DFT results

EuMo2Ge2N (P4/mmm) | r2SCAN meta-GGA | net magnetic moment 1.1 μB per atom
β-sodium ferrite | r2SCAN+rVV10 (remark: in its own antiferromagnetic order) | net magnetic moment 0.0 μB per atom [lab value: NaFeO2 (R-3m): saturation moment per atom = 1.25 μB (in a saturating field, pulsed-field magnetization to 25 T)]
Ho5SiSe5 (C2/m) | r2SCAN meta-GGA (remark: 4f moments left out) | net magnetic moment 0.0 μB per atom
Li4Nb3V3Sb2O16 (Cm) | r2SCAN+U | net magnetic moment 0.1 μB per atom
CuFe2GeC2O4F12 (C2/c) | r2SCAN+U+rVV10 | net magnetic moment 0.4 μB per atom
Na3Li8Ti19WB48 (P6/mmm) | r2SCAN meta-GGA | net magnetic moment 0.0 μB per atom
Lu4Ti3O12 (P-1) | r2SCAN meta-GGA | net magnetic moment 0.0 μB per atom
Mg2V3O8 (P63mc) | r2SCAN+U (remark: the magnetic order is undecided) | net magnetic moment 0.2 μB per atom
Ni4CoFeS8 (F-43m) | r2SCAN meta-GGA | net magnetic moment 0.2 μB per atom
Zr3Ti2Ni3 (P63/mcm) | r2SCAN meta-GGA | net magnetic moment 0.0 μB per atom
Mn3Ge2 (R-3m) | r2SCAN meta-GGA | net magnetic moment 0.0 μB per atom
RbPdCd3 (Imma) | r2SCAN meta-GGA | net magnetic moment 0.0 μB per atom